First-principles data

| compound | space group | measured | theory | result |
|---|---|---|---|---|
| NbS | P-6m2 | volume = 15.55 Å³/atom (diffraction) | LDA | average volume per atom 14.9 Å³ per atom |
| ZnAs2(100) (P21/c)/HgF2(100) (Fm-3m) | - | - | r2SCAN+rVV10 | interface separation energy 1.34 J m⁻²; minimum interfacial distance 2.01 Å; dipole potential step across the interface -2.90 eV |